optPBE-vdW run on TiTaCu in P4/nmm, No. 129 finished: volume = 15.9 A^3/atom
DFT-PBEsol run on RbTlPb2Cl6 in R3 finished: volume = 33.3 A^3/atom
DFT-PBEsol run on Co₃P in I4̄, No. 82 finished: volume = 10.3 A^3/atom
DFT-r2SCAN run on Sr2Pd3PtSb4 in P-4m2 finished: volume = 23.4 A^3/atom
DFT-r2SCAN run on Li₂UPu₃S₆ in C2/m, No. 12 finished: volume = 22.1 A^3/atom
EAM (force field) run on NiAgCu₂ in P2/m, No. 10 finished: volume = 13.3 A^3/atom
DFT-r2SCAN run on Rh₇SnBi₂Te₂ in C2/m, No. 12 finished: volume = 19.8 A^3/atom
DFT-HSE06 run on CaMgZn₂Al in I4̄m2, No. 119, (001) plane strained biaxially by +1.5% finished: volume = 21.5 A^3/atom
rVV10 run on C19Cr2Fe3O19Sb2 in P-1 (remark: doubtful: the cell isn't fully relaxed) finished: volume = 15.7 A^3/atom; vs measured: volume 16.67 Å³/atom (293 K, diffraction)
DFT (LDA) run on YPt₂Cu in P4/mmm, No. 123 finished: volume = 15.8 A^3/atom
r2SCAN+rVV10 run on NpHI₆ in C2/m, No. 12 finished: volume = 39.0 A^3/atom
DFT-r2SCAN run on Ba2In2Sn in C2/m finished: volume = 37.9 A^3/atom
DFT-PBEsol run on Ca₂Ti₃O₈ in C2/m, No. 12 finished: volume = 12.1 A^3/atom
HSE06+D3 run on hcp Ho in P63/mmc finished: volume = 30.2 A^3/atom; vs measured: volume 31.12 Å³/atom (diffraction)
DFT-r2SCAN run on Ba₂PdO₂F₂ in I4/mmm, No. 139 finished: volume = 17.3 A^3/atom; vs measured: volume 17.19 Å³/atom (diffraction)
DFT-r2SCAN run on BaSrIrNiO₆ in F4̄3m, No. 216 finished: volume = 12.5 A^3/atom